Table 6. First ionization energy of some elements
Element	IE (eV)
sodium (Na)	5.14
magnesium (Mg)	7.65
aluminum (Al)	5.99
silicon (Si)	8.15
phosphorus (P)	10.49
sulfur (S)	10.36